Laboratory data

Task: give the experimental result for SiH2CCl3 (P21/c, Z = 4, 205 K, diffraction).
Answer: volume of the conventional unit cell 552.5 Å³, or 19.73 Å³ per atom